Simulation summary

rutile-type zinc fluoride / DFT (r2SCAN) / crystallographic density D_x: 4.96 g/cc / energy above the lowest-energy combination of other phases: -2559 meV atom⁻¹ / energy of cohesion: 3.67 eV/atom [experimental value: density = 4.9 g/cm³ (tetragonal), cohesive energy = 3.63 eV per atom (heats of formation)]
tetragonal Ti2VC3 (I4/mmm, tetragonal) / DFT (r2SCAN) / formation energy: -0.9 eV/atom
trigonal GaInBP3 (P3m1, trigonal) / PET-OMat-S (machine-learned potential) / atomic volume: 19 A^3/atom
CNI (R3m) / r2SCAN+rVV10 / atomic volume: 25 A^3/atom
cubic perovskite RbMgF3 (Pm-3m) / DFT (PBEsol) / atomic volume: 13 A^3/atom
orthorhombic SnPbZr2O6 (Pmm2, orthorhombic), uniaxial [010] strain of +1.5% / HSE06@PBE / calculated energy band gap: 2.5 eV
Sc2AlInN4 (Imma), Imma order with 62% unlike pairs / rev-vdW-DF2 / calculated energy band gap: 0.6 eV
full-Heusler ScPd2Sn / DFT-LDA / atomic volume: 17 A^3/atom [experimental value: volume = 17.19 Å³/atom (diffraction)]
monoclinic CrTiO3 (Cc, monoclinic), transition: Curie / r2SCAN disordered spins, mean field / mean-field estimate of the Curie point from a disordered-spin calculation: 891 K
monoclinic AuSnF8 (Cm, monoclinic) / DFT (PBE) / calculated energy band gap: 1.0 eV
rhombohedral Ca2PI (R-3m, rhombohedral), at 4 GPa / DFT (PBEsol) / lattice parameter a: 4.135 Å / c-axis length: 21.13 Å / crystallographic density D_x: 3.790 g/cc / mean nearest-neighbor separation: 2.871 Å / d_min(I–first shell): 3.203 Å / distance from iodine to the furthest atom in its first coordination sphere: 3.203 Å [experimental value: Ca2PI (R-3m) at ambient pressure: a = 4.31, c = 22.19 Å (diffraction)]
CsCl-type TiRu / DFT (PBEsol) / B_0: 235 GPa
cubic TiAgIrAl (F-43m, cubic) / PET-OMAD-S (machine-learned potential) / formation energy: -0.5 eV/atom
hexagonal AcAuHg (P-6m2, hexagonal) / linear response in PBEsol / dimensionless e-ph coupling constant: 0.47
InGaN2 (P-4m2) / MS2 (remark: doubtful: the gap is so narrow that the bands may be inverted) / m_e*: 0.04 m0
monoclinic CsAuCl4 (cesium tetrachloroaurate) (C2/c, monoclinic) / hybrid DFT (HSE06) / calculated smallest valence-to-conduction band separation at the same k-point: 3.08 eV
tetragonal Re2O5F (P4/mmm, tetragonal) / DFT (PBE) / crystallographic density D_x: 7.05 g/cc / energy above the lowest-energy combination of other phases: -30 meV atom⁻¹ / energy of cohesion: 5.81 eV/atom / DOS at E_F: 0.25 per eV per atom
Na3SbS4 (P42/nmc) / DFT (r2SCAN) / calculated smallest valence-to-conduction band separation at the same k-point: 1.81 eV
TiMoGe (P3m1) / PET-OMat-S (machine-learned potential) / B_0: 121 GPa
BaFeOSI (C2/m) / DFT (r2SCAN) / crystallographic density D_x: 4.15 g/cc / energy above the lowest-energy combination of other phases: 84 meV atom⁻¹ / energy of cohesion: 4.48 eV/atom
Hg2STe (P3m1), -1% biaxial strain in the (0001) plane / DFT-LDA / atomic volume: 29 A^3/atom
B2S2Te, 2D form, parallel-stacked bilayer, S on top of S / PBE+D3(BJ) / average DOS within approximately ±0.2 eV of the Fermi level: 0.289 states/eV per atom / adhesion energy between the two layers: 0.316 J m⁻²
orthorhombic BaPdAl2 (Cmcm, orthorhombic) / DFT (r2SCAN) / magnetic moment per atom: 0.0 μ_B/atom
face-centered cubic lead / PET-OMAD-S (machine-learned potential) / B_0: 39 GPa [experimental value: bulk modulus = 43 GPa (298 K, isothermal)]
tetragonal KCrSe (P4/nmm, tetragonal), start: HSE06 / spin-polarised G₀W₀@HSE06 (with PBE+U's spin-orbit coupling added) / energy separation between spin-up and spin-down conduction band minima from one-shot GW on HSE06 with spin-orbit interaction: 0.00 eV / offset of the lowest unoccupied d level above the conduction band edge from HSE06-based G₀W₀ including spin-orbit coupling: 3.03 eV
cubic CaMn3Si4O12 (Im-3, cubic) / r2SCAN+U / crystallographic density D_x: 4.82 g/cc / energy above the lowest-energy combination of other phases: 217 meV atom⁻¹
triclinic Mo2Cl9 (P1, triclinic) / r2SCAN+U+rVV10 / crystallographic density D_x: 3.04 g/cc / energy above the lowest-energy combination of other phases: 34 meV atom⁻¹
La3YS4 (Pm-3m) / PET-OMAD-S (machine-learned potential) / atomic volume: 23 A^3/atom
tetragonal Nb2Rh6B (P4/mmm, tetragonal) / DFT (r2SCAN) / crystallographic density D_x: 10.81 g/cc / energy of cohesion: 6.25 eV/atom / DOS at E_F: 0.554 per eV per atom
Ca2InS2Br3 (C2/m) / DFT (r2SCAN) / crystallographic density D_x: 3.44 g/cc / energy above the lowest-energy combination of other phases: 88 meV atom⁻¹ / energy of cohesion: 3.82 eV/atom
ThSi2 (P6/mmm) / r2SCAN+rVV10 / formation energy: -0.6 eV/atom [experimental value: formation enthalpy = -174.1 kJ/mol (hexagonal, 298 K)]
rhombohedral CsTlO2 (R-3m, rhombohedral) / DFT (r2SCAN) / atomic volume: 18 A^3/atom